At the r2SCAN, quasi-harmonic to first order, at constant pressure, with the electrons' part, if any level, monoclinic aluminum orthoniobate (AlNbO4) shows a r2SCAN isobaric heat capacity at 300 K of 105.6 J/(mol K). In experiments on it, the heat capacity is 98.88 J/(mol K) (polycrystal, 273 K, DSC).